ScFe2Pt9 (P4/mmm, #123)
functional: DFT (r2SCAN)
energy above hull: 3 meV/atom
cohesive energy: 5.94 eV/atom
states at Fermi level: 0.66 per eV per atom
unenhanced Sommerfeld coefficient: 18.6 mJ/(mol K²)
density: 17.6 g/cm³
formation energy with spin-orbit coupling: -0.545 eV/atom

Ag5Au7 (C2/m, #12)
functional: DFT (r2SCAN)
energy above hull: 7 meV/atom
cohesive energy: 3.26 eV/atom
states at Fermi level: 0.24 per eV per atom
unenhanced Sommerfeld coefficient: 7.0 mJ/(mol K²)
density: 15.25 g/cm³
formation energy with spin-orbit coupling: -0.062 eV/atom

GdAlO3 perovskite (Pnma)
functional: DFT (r2SCAN)
volume at 300 K: 10.48 Å³/atom
density at 300 K: 7.36 g/cm³
static bulk modulus: 202 GPa
bulk modulus at 0 K: 196 GPa
bulk modulus at 300 K: 194 GPa
heat capacity at constant pressure at 300 K: 93.0 J/(mol K)
observed: volume = 10.38 Å³/atom (295 K, diffraction), density = 7.44 g/cm³ (perovskite, from unit-cell volume), bulk modulus = 203 GPa (perovskite, adiabatic aggregate value)

Nb3MoCo2Cu2 (P4mm, #99)
functional: PBEsol+DMFT
electronic heat capacity coefficient γ: 30.096 mJ/(mol K²)

SrScZn2 (P4/mmm, #123)
functional: DFT (r2SCAN)
energy above hull: 75 meV/atom
cohesive energy: 2.44 eV/atom
states at Fermi level: 0.73 per eV per atom
unenhanced Sommerfeld coefficient: 6.84 mJ/(mol K²)
density: 4.74 g/cm³

La2Ag2SnSi (P3m1, #156)
functional: DFT (r2SCAN)
energy above hull: 31 meV/atom
cohesive energy: 4.23 eV/atom
states at Fermi level: 0.11 per eV per atom
unenhanced Sommerfeld coefficient: 1.56 mJ/(mol K²)
density: 7.00 g/cm³
formation energy with spin-orbit coupling: -0.643 eV/atom

Sc2Mg3Au2Zn (P-4m2, #115)
functional: DFT (r2SCAN)
energy above hull: 49 meV/atom
cohesive energy: 3.20 eV/atom
states at Fermi level: 0.47 per eV per atom
unenhanced Sommerfeld coefficient: 8.88 mJ/(mol K²)
density: 6.95 g/cm³
formation energy with spin-orbit coupling: -0.530 eV/atom

Sr2CaBi2Cu2O8 (Ccc2, #37)
functional: r2SCAN+rVV10
energy above hull: 18 meV/atom
cohesive energy: 4.77 eV/atom
states at Fermi level: 0.09 per eV per atom
unenhanced Sommerfeld coefficient: 3.1 mJ/(mol K²)
density: 6.58 g/cm³
formation energy with spin-orbit coupling: -1.909 eV/atom
observed: Sr2CaBi2Cu2O8 (Bi2212): density = 6.51 g/cm³ (maximum density of ceramics, approximate)

Fe3Sn2 (R-3m), +2% uniaxial strain along [0001]
functional: PBEsol+DMFT
electronic heat capacity coefficient γ: 127.60 mJ/(mol K²)

Ba2NiP3 (P21/c)
functional: DFT (r2SCAN)
energy above hull: 44 meV/atom
cohesive energy: 4.16 eV/atom
states at Fermi level: 0.48 per eV per atom
unenhanced Sommerfeld coefficient: 6.72 mJ/(mol K²)
density: 4.89 g/cm³

LaPd4Al8 (I4/mmm)
functional: DFT (r2SCAN)
energy above hull: 37 meV/atom
cohesive energy: 4.51 eV/atom
states at Fermi level: 0.30 per eV per atom
unenhanced Sommerfeld coefficient: 9.2 mJ/(mol K²)
density: 6.04 g/cm³

GaGeO3 (P-31m, #162)
functional: r2SCAN, harmonic
ratio of the lowest phonon gap's upper edge to its lower (1 if there is no gap) by r2SCAN: 1.17
zero-point energy by r2SCAN: 73.5 meV per atom
vibrational entropy at 298 K by r2SCAN: 84.0 J/(mol K)

Sr2AgAu3Zn4 (P-4m2, #115)
functional: DFT (r2SCAN)
energy above hull: 4 meV/atom
cohesive energy: 2.74 eV/atom
states at Fermi level: 0.41 per eV per atom
unenhanced Sommerfeld coefficient: 9.7 mJ/(mol K²)
density: 8.86 g/cm³
formation energy with spin-orbit coupling: -0.492 eV/atom

La2Ir5Ga4 (Fmmm, #69)
functional: DFT (r2SCAN)
energy above hull: 36 meV/atom
cohesive energy: 5.73 eV/atom
states at Fermi level: 0.42 per eV per atom
unenhanced Sommerfeld coefficient: 10.8 mJ/(mol K²)
density: 12.21 g/cm³
formation energy with spin-orbit coupling: -0.731 eV/atom

HfRhZn11 (C2/m, #12)
functional: DFT (r2SCAN)
energy above hull: 59 meV/atom
cohesive energy: 2.34 eV/atom
states at Fermi level: 0.32 per eV per atom
unenhanced Sommerfeld coefficient: 9.8 mJ/(mol K²)
density: 8.79 g/cm³
formation energy with spin-orbit coupling: -0.188 eV/atom

PbNiBiF (P4/nmm), -0.75% uniaxial strain along [001]
functional: PBEsol+DMFT
electronic heat capacity coefficient γ: 7.244 mJ/(mol K²)

non-crystalline In-Sn-Ga-O (cation ratio In:Sn:Ga = 48:45:7)
functional: r2SCAN+rVV10
remark: a learned potential made the glass
vibrational entropy at 300 K: 2.51 k_B per atom
zero-point energy: 65.1 meV/atom

YNiSiN (P4/nmm)
functional: PET-OMAD-S (machine-learned potential)
lowest optical phonon at the zone centre (negative if imaginary): 131.3 cm⁻¹
mean linear thermal expansion coefficient at 300 K: 9.922 10⁻⁶/K
mean Grüneisen parameter at 300 K: 1.771
heat capacity at constant pressure at 300 K: 83.88 J/(mol K)
entropy at 298.15 K: 89.12 J/(mol K)

alpha-Ga2O3
functional: DFT (r2SCAN)
volume at 300 K: 9.75 Å³/atom
density at 300 K: 6.39 g/cm³
static bulk modulus: 234 GPa
bulk modulus at 0 K: 227 GPa
bulk modulus at 300 K: 224 GPa
heat capacity at constant pressure at 300 K: 94.0 J/(mol K)
observed: density = 6.44 g/cm³ (alpha), bulk modulus = 220 GPa (powder, synchrotron X-ray diffraction in a diamond-anvil cell); Ga2O3 (C2/m): volume = 10.44 Å³/atom (273 K, diffraction), heat capacity = 91.8 J/(mol K) (298 K)

Sr10Fe10O27 (Pmm2, #25)
functional: r2SCAN+U
energy above hull: 34 meV/atom
states at Fermi level: 0.09 per eV per atom
unenhanced Sommerfeld coefficient: 9.9 mJ/(mol K²)
density: 5.36 g/cm³

Lu2IrCo (P4/mmm, #123), at p = 10 GPa
functional: PBEsol+DMFT
electronic heat capacity coefficient γ: 8.748 mJ/(mol K²)

Eu2YbCoC4 (C2/m, #12)
functional: DFT (r2SCAN)
energy above hull: 42 meV/atom
cohesive energy: 5.41 eV/atom
states at Fermi level: 0.58 per eV per atom
unenhanced Sommerfeld coefficient: 10.96 mJ/(mol K²)
density: 7.70 g/cm³
formation energy with spin-orbit coupling: -0.221 eV/atom

HgNi (Pm-3m, #221), ε_biax = -1.5% in the (001) plane
functional: PBEsol+DMFT
electronic heat capacity coefficient γ: 4.148 mJ/(mol K²)

Mn3Co4Ga (I4/mmm)
functional: DFT (r2SCAN)
isochoric heat capacity (50 K): 21.6 J/(mol K)
isochoric heat capacity (100 K): 92.0 J/(mol K)
isochoric heat capacity (200 K): 160.0 J/(mol K)
isochoric heat capacity (298 K): 180.0 J/(mol K)
isochoric heat capacity (600 K): 194.4 J/(mol K)
isochoric heat capacity (1000 K): 197.6 J/(mol K)